| Formula | Symmetry | Case | Functional | Remark | Result | experimental value |
|---|---|---|---|---|---|---|
| copper gallium antimonide Cu3Ga2Sb3 | P4/mmm | - | r2SCAN+rVV10 | - | formation energy 0.14 eV/atom | - |
| Nb-V-Sn compound Nb12VSn3 | Pmmm | - | r2SCAN | - | states at Fermi level with spin-orbit coupling 0.98 per eV per atom | - |
| Cu3VS3Te | R3m | - | SevenNet-l3i5 (machine-learned potential) | - | formation energy -0.52 eV/atom | - |
| titanium niobium gold carbide Ti2NbAuC | P4/mmm | - | r2SCAN | - | reflectance (450 nm) 52 %; reflectance (550 nm) 54 %; reflectance (633 nm) 54 %; reflectance (650 nm) 53 % | - |
| indium gallium zinc oxide | R3m | Ag_i, in the growth that favours it most | r2SCAN with HSE06 band edges | - | formation energy with Fermi level at valence band top (charge +3) 0.02 eV; formation energy with Fermi level at valence band top (charge +2) 0.43 eV; formation energy with Fermi level at valence band top (charge +1) 1.33 eV; formation energy with Fermi level at valence band top (charge 0) 4.31 eV | - |
| a-Sc40O60 | - | Yb_Sc | HSE06 | this method missed its lab check; a learned potential made the glass; often inside a band | standard deviation over sites of the vertical level above valence band (charge 0 to -1) 0.17 eV | - |
| Sr-Pt-In compound Sr3Pt4In4 | Immm | - | r2SCAN | - | elastic constant (C11) 98.4 GPa; elastic constant (C12) 88.4 GPa; elastic constant (C13) 66.9 GPa; elastic constant (C22) 96.9 GPa; elastic constant (C23) 46.0 GPa; elastic constant (C33) 129 GPa | - |
| HfTi3 | Cmcm | - | r2SCAN | - | states at Fermi level with spin-orbit coupling 0.80 per eV per atom; cohesive energy with spin-orbit coupling 4.95 eV/atom | - |
| YbPtAs | P63/mmc | - | r2SCAN | - | band centre from the Fermi level (filled shells, As 4s) -11.75 eV; electrons per atom (filled shells, As 4p) 3.7; band centre from the Fermi level (filled shells, As 4p) -3.70 eV | - |
| vanadium iron platinum nitride V2FePtN | P4/mmm | - | r2SCAN | - | interband ε2 (3 eV) 15; interband ε2 (5 eV) 8.9 | - |
| Ir4SiGe | Pmn21 | - | r2SCAN | - | formation energy -0.28 eV/atom | - |
| calcium europium aluminum germanide CaEu2Al2Ge4 | C2/m | - | r2SCAN | - | states at the Fermi level per eV per atom of its element (Ca 3d) 0.031; states at the Fermi level per eV per atom of its element (Eu 5d) 0.072; states at the Fermi level per eV per atom of its element (Eu 4f) 0.45; states at the Fermi level per eV per atom of its element (Al 3p) 0.012; states at the Fermi level per eV per atom of its element (Ge 4s) 0.003; states at the Fermi level per eV per atom of its element (Ge 4p) 0.056 | - |
| Mg-Hg compound Mg2Hg | P6222 | (0001) surface | r2SCAN | - | surface energy 0.49 J/m2 | - |
| hafnium palladium silicide HfPdSi | Pnma | n-type conduction | r2SCAN + spin-orbit coupling | The undoped crystal's own electrons and holes change the coefficient by 10 μV/K or more up to 10²⁰ per cm³ at 300 K, up to 10²⁰ at 600 K and up to 10²¹ at 900 K, and the second set's often at heavier doping and lower temperature too. Those values hang on the overlap, and on giving electrons and holes the same relaxation time. HSE06 gives these bands no gap | Seebeck coefficient at 300 K (doping 1e+18 per cm³) -1 μV/K; Seebeck coefficient at 300 K (doping 1e+19 per cm³) -3 μV/K; Seebeck coefficient at 300 K (doping 1e+20 per cm³) -19 μV/K; Seebeck coefficient at 300 K (doping 1e+21 per cm³) -38 μV/K | - |
| B2SbP | Pmc21 | - | HSE06 | - | formation energy 0.01 eV/atom | - |
| Sr-Mg-Au-Ga compound SrMg2Au2Ga2 | R-3m | - | r2SCAN | - | unscreened plasma energy of free electrons 5.35 eV; least unscreened plasma energy over polarisations 3.98 eV; lowest plasmon 11.52 eV; plasmonic quality −ε1/ε2 at 633 nm 0.58; sunlight absorbed by an opaque piece 38 %; daylight through a 10 nm film 44 % | - |
| potassium lithium oxide KLiO | Pnma | - | r2SCAN | - | energy above hull 11 meV/atom; cohesive energy 3.32 eV/atom; density 2.30 g/cm³ | - |
| neodymium iron silicide NdFe2Si2 | I4/mmm | - | r2SCAN | - | states at the Fermi level 0.28 per eV per atom | - |
| Cr-Pd-Cu compound Cr3Pd12Cu | P4/mmm | - | r2SCAN | - | magnetic moment 0.00 μB/atom | - |
| Pd-Au-Sn compound Pd4Au3Sn2 | C2/m | - | r2SCAN | - | calculated band gap with spin-orbit coupling 0.00 eV | - |
| potassium uranate | I4/mmm | O_i | HSE06 | further charges may be stable | transition level above valence band (0/-2) 3.22 eV; transition level below conduction band (0/-2) 0.70 eV | - |
| cadmium thorium vanadium oxide CdThV2O8 | I-4m2 | - | r2SCAN | - | nearest neighbours (V–O) 1.70 Å; nearest neighbours (Th–O) 2.33 Å; nearest neighbours (Cd–O) 2.35 Å | - |
| rubidium lithium magnesium sulfide RbLiMgS2 | I-4m2 | - | PBEsol | - | volume 22.7 Å³/atom | - |
| silver copper aluminum telluride Ag2CuAlTe4 | I-4 | - | r2SCAN+rVV10 | - | field gradient Vzz (Cu) -0.11 ×10²¹ V/m²; field gradient's asymmetry (Cu) 0.00; quadrupole coupling size (Cu) 0.603 MHz; highest NQR line (Cu) 0.301 MHz; field gradient Vzz (Al) -0.09 ×10²¹ V/m²; field gradient's asymmetry (Al) 0.00 | - |
| tetragonal TiAl3 (112) deposited on tetragonal NiSi3P4 (102) | - | - | r2SCAN+rVV10 | this method failed a lab check: work of separation | work of separation 1.94 J/m² | - |
| amorphous 89HfO2–4.7Lu2O3–6.3SrO (mol%) | - | - | r2SCAN+rVV10 | a learned potential made the glass | harmonic heat capacity (100 K) 0.120 J/(g K); harmonic heat capacity (150 K) 0.175 J/(g K); harmonic heat capacity (200 K) 0.218 J/(g K); harmonic heat capacity (250 K) 0.250 J/(g K); harmonic heat capacity (300 K) 0.273 J/(g K); harmonic heat capacity (400 K) 0.303 J/(g K) | - |
| zinc beryllium telluride ZnBe3Te4 | P-43m | (2 1 0) surface, terminated by a half layer of Be over Te, from the bulk band edges | r2SCAN | - | surface electron affinity 3.24 eV | - |
| lithium neptunium oxide Li5NpO6 | C2/m | - | r2SCAN | - | mean Bader charge (Li) 0.90 e; mean Bader charge (Np) 2.84 e; mean Bader charge (O) -1.22 e | - |
| Cu4B4TeSSe6 | P1 | - | r2SCAN | - | hole mass (harmonic mean over directions) 0.383 m_e | - |
| hafnium zirconium titanium nitride HfZr2TiN4 | P3m1 | V_N^0 (next to 2 N, 3 Ti and 3 Zr), 32-atom cell | HSE03 | - | density of states within about 0.4 eV of the Fermi level 0.294 states/eV per atom | - |
| magnesium iron hydride | Fm-3m | - | PET-OMAD-S (machine-learned potential) | without LO-TO splitting | highest zone-center phonon 1954 cm-1 | highest zone-centre phonon = 1873 cm⁻¹ (Raman and inelastic neutron scattering) |
| monoclinic Cr3Te4 | - | - | r2SCAN | - | magnetic moment 1.43 μB/atom | saturation moment per atom = 0.857 μB (approximate, printed per Cr atom) |